DFT results

According to DFT (r2SCAN), ScCuSn (P63mc) has an average volume per atom of 19.1 Å³/atom.

According to PET-MAD-S 1.6 (machine-learned potential), hcp Ag (#194) (+0.5% biaxial strain in the (0001) plane) (remark: without LO-TO splitting) has a top zone-centre optical mode of 161 cm^-1.

According to Boltzmann transport at a constant relaxation time (r2SCAN's bands fitted to HSE06's, with spin-orbit coupling), Bi₂ClI (#12) (temperature: 600, bands: hse06, doping: 20) has a constant-relaxation-time thermoelectric power for 10²⁰ holes/cm³ at 600 K of 112 μV K⁻¹, a transport effective mass of holes for p = 10²⁰ cm⁻³ at 600 K of 0.34 m_e, a complexity factor (p-type, 10²⁰ carriers/cm³, 600 K) of 1.7, a p-type power factor maximised over carrier concentration at 600 K for a 10 fs scattering time of 10.8 μW/(cm K²), a p-type PF_max (best axis, 600 K, τ = 10 fs) of 31.4 μW/(cm K²) and a best-to-worst-axis S²σ ratio at 600 K, at the hole concentration that maximizes the best-axis S²σ of 48.2.

At the DFT (r2SCAN) level, La4RuS3 (Pm-3m) shows a magnetic moment per atom of 0.00 μB/atom.

At the DFT (r2SCAN) level, HgK₂O₂ (#139) shows an average volume per atom of 21.3 Å³/atom. When HgK2O2 (I4/mmm) is measured, the volume is 21.47 Å³/atom (diffraction).

According to DFT (PBEsol), ScAlN2 (R-3m) (+3.38% shear strain between [0001] and [11-20]) has a polycrystalline longitudinal sound velocity of 10.22 km/s, a transverse elastic wave velocity in the polycrystal of 6.135 km/s and a Debye characteristic temperature from elastic data of 946.2 K.

At the DFT (PBE) level, AgAu₃Pd₄ (#12) shows a unit cell dimension a of 12.50 Å, a lattice parameter b of 2.854 Å, a unit-cell parameter c of 9.443 Å, a crystallographic density Dx of 14.11 g/cm^3, a mean NN distance of 2.847 Å and a lattice angle β of the conventional cell of 128.2 deg.

At the DFT (r2SCAN) level, Li₄O₃ (#187) shows an average volume per atom of 8.0 Å³/atom.

At the DFT (PBEsol) level, fluorite-type F₂Hg shows a crystallographic density Dx of 9.277 g/cm^3, a mean NN distance of 2.403 Å, a unit cell dimension a of 5.549 Å and a mean Hg-site bond distance (CN = 8) of 2.403 Å. When F2Hg (Fm-3m) is measured, a = 5.54 Å (fluorite type).

At the r2SCAN, from the Fermi surface level, Ga₈Rh₃Y₃ (#71) shows a ⟨ħω_p⟩ of 3.06 eV.

According to r2SCAN+rVV10, I₂NaRb (#166) has a magnetic moment per atom of 0.00 μB/atom.

At the r2SCAN+rVV10 level, Cs₂H₄Pt (#136) shows a ΔEf of -0.48 eV per atom.